| crystal | space group | system | theory | remark | result | experiment |
|---|---|---|---|---|---|---|
| Cr2SeS2 | P-1 | - | HSE06 | - | computed minimum direct band gap 0.98 eV | - |
| Cs2GeAs2 | Ibam | temperature: 300 | Boltzmann equation in PET-MAD, on a structure that the potential relaxed and DFT didn't | - | relative coherence contribution to the lattice thermal conductivity at 300 K (BTE, machine-learned potential) 10 %; fractional four-phonon scattering rate Γ4/Γ_tot of heat-carrying phonons at 300 K from the Boltzmann transport equation (BTE) using an ML interatomic potential 9 %; thermal-conductivity-weighted median phonon mean free path at 300 K from the BTE with a machine-learning interatomic potential 5.5 nm | - |
| CuRe4Hf5 | P4/nmm | - | r2SCAN | - | net magnetization 0.00 μB per atom | - |
| SrBaNF | R3m | (11-20) surface plane, 5.8 Å thick | HSE06@PBE | - | computed minimum direct energy gap 1.314 eV | - |
| VHf2CN2 | P3m1 | - | PBE | doubtful: it includes the strain energy of another functional's geometry | ΔEf -1.38 eV/atom | - |
| KBiO2 | Fdd2 | - | r2SCAN+rVV10 | - | net magnetization 0.00 μB per atom | - |
| GaCs2IO6 | P-3m1 | - | r2SCAN+rVV10 | - | net magnetization 0.00 μB per atom | - |
| BiAg3O3 | I41 | - | r2SCAN | - | electron effective mass m* 1.60 m0 | - |
| Tc2FeGe | Fm-3m | - | PBE | - | theoretical density 9.90 g/cm^3; decomposition energy (negative if stable) 23 meV per atom; E_coh 5.68 eV/atom; DOS at the Fermi level 0.66 per eV per atom | - |
| RuTe2 | P21/m | - | r2SCAN+rVV10 | - | ΔEf -0.26 eV/atom | RuTe2 (pyrite type, Pa-3): formation enthalpy = -179 kJ/mol (298 K) |
| ZnBiF6 | R-3 | - | PBEsol | - | theoretical density 4.75 g/cm^3; DOS at the Fermi level 0.20 per eV per atom | - |
| NaCl-type BaSe | - | - | a learned potential, at 300 K with vibrations, on a structure that the potential relaxed and DFT didn't | - | MLIP atomic volume at 300 K with phonon contributions 35.87 A^3/atom | volume = 35.94 Å³/atom (diffraction) |
| anatase TiO2 | - | ε_biax = +2% in the (001) plane | PBEsol | - | min. optical phonon freq. at Γ (imag. as negative) 97.35 cm⁻¹; mean phonon thermal conductivity κph at a temperature of 300 K 5.838 W/(m·K); lattice contribution to the thermal conductivity normal to the c axis at 300 K 6.958 W/(m·K); c-axis lattice thermal conductivity at 300 K 3.598 W/(m·K); mean phonon thermal conductivity κph at 300 K, excluding phonon-isotope scattering 5.847 W/(m·K) | TiO2 (I41/amd): thermal conductivity = 13.9 W/(m K) (film, 345 nm, in the basal plane, 295 K, beam-offset time-domain thermoreflectance), thermal conductivity = 4.3 W/(m K) (film, 345 nm, along c, 295 K, time-domain thermoreflectance); TiO2 (anatase, I41/amd): thermal conductivity = 5.7 W/(m K) (300 nm polycrystalline sputtered film, through-thickness, electrical conductivity below 3 S/m, pulsed light heating thermoreflectance) |
| CdS2O7 | P21 | - | r2SCAN | - | shear modulus of elasticity 14.4 GPa; Young's modulus 35 GPa | - |
| CaGdAu2Ge2 | P3m1 | - | r2SCAN | - | ΔEf -0.81 eV/atom | - |
| CrLiS2 | P-3m1 | - | r2SCAN+rVV10 | - | effective hole mass mh* along the direction of largest mass 7.71 m0; vertical energy spacing from the valence band edge to the next band below 0.05 eV; smallest vertical gap to the next band up among states near the conduction band edge 0.06 eV; minimum energy spacing between the highest and second-highest valence bands near the band edge 0.01 eV | - |